crystal & space group & theory & result & experiment \\
\hline
Th$_{2}$OsAl$_{3}$ & P6$_{3}$/mmc & DFT-r2SCAN & total magnetic moment per atom 0.00 Bohr magnetons per atom & - \\
MnSc$_{2}$O$_{4}$ & Fd$\bar{3}$m & r2SCAN+U & E$_{hull}$ 0.0 meV/atom; crystal density 4.01 g/cm^3 & - \\
NaTl$_{3}$Be$_{2}$F$_{8}$ & P$\bar{3}$m1 & DFT-r2SCAN & ΔH$_{f}$ -2.80 eV/atom & - \\
Sc2AlF9 & P-3m1 & DFT-r2SCAN & average atomic basin volume of scandium from Bader analysis 8.1 Å3; average atomic basin volume of aluminum from Bader analysis 3.0 Å3; average atomic basin volume of fluorine from Bader analysis 15.8 Å3 & - \\
cesium silver indium chloride double perovskite & Fm$\bar{3}$m & BLYP & atomic volume 32.4 Å^3/atom & volume 28.68 Å³/atom (213 K, diffraction) \\
Ca$_{2}$Ni$_{3}$PtAs$_{4}$ & P$\bar{4}$m2 & DFT-r2SCAN & hyperbolic spectral bandwidth Δ(ħω) 0.00 eV; mean imaginary dielectric constant ε₂ due to interband transitions at wavelengths of 800 to 2500 nm 38 & - \\
Sr2Au2Al & C2/m & DFT-r2SCAN & ħω_p (intraband, unscreened) 2.99 eV; lowest unscreened intraband plasma energy over electric-field directions 2.21 eV; lowest plasmon energy ħω_pl 8.52 eV; quasi-static Q$_{LSPR}$ (−ε$_{1}$/ε$_{2}$) at 633 nm 0.66; percentage of solar radiation absorbed by an opaque slab 37 %; luminous transmittance of a 10 nm thick film 39 % & - \\
nickel monoaluminide (NiAl) & C2/m & PET-OMAD-S (machine-learned potential) & atomic volume 12.0 Å^3/atom & NiAl (Pm-3m): volume 11.96 Å³/atom (diffraction) \\